- NaAuTe in P63/mmc: r2SCAN+rVV10 V/N 25.7 Å³/atom; vs lab value: volume 25.54 Å³/atom (diffraction)
- Zn₂AgCu₃Si₂Te₈ in C2, no. 5, -0.5% equibiaxial strain in (010): PET-OMAD-S (machine-learned potential) V/N 26.8 Å³/atom